Calculated properties

jadarite NaLiHSiB3O8 by revPBE+D3 -> formation energy -2.29 eV per atom
ScFeO3 (P4mm, #99) by r2SCAN+rVV10 -> formation energy -2.53 eV per atom
BaPb(BO3)2 (R-3, #148) by r2SCAN -> formation energy -2.32 eV per atom
tetragonal strontium nickel molybdate by r2SCAN+U -> formation energy -2.50 eV per atom; vs measured: formation enthalpy -2418 kJ/mol (powder, 298.15 K, drop solution calorimetry)
LiSr2RuN4 (P2_1/m, #11) by r2SCAN -> formation energy -0.59 eV per atom
NiSi2O5 (P1, #1) by r2SCAN+U -> formation energy -2.60 eV per atom
AgLi2IrH6 (P-3m1) by PBEsol -> formation energy -0.31 eV per atom
rhenium trichloride (ReCl3) (R-3m, #166) by HSE06 (remark: it relaxed far from the starting structure) -> formation energy -0.76 eV per atom; vs measured: formation enthalpy -264 kJ/mol (298 K)
CePd5Ge3 (Pnma) by r2SCAN -> formation energy -0.72 eV per atom
Mg5Pd2Pt (Pbam) by r2SCAN -> formation energy -0.62 eV per atom
Ti3Tc2Sn (P4/mmm, #123) by r2SCAN -> formation energy -0.52 eV per atom
two-layer pseudowollastonite (calcium metasilicate) by r2SCAN+rVV10 -> formation energy -3.30 eV per atom; vs measured: formation enthalpy -1578 kJ/mol (α, pseudowollastonite, 298 K)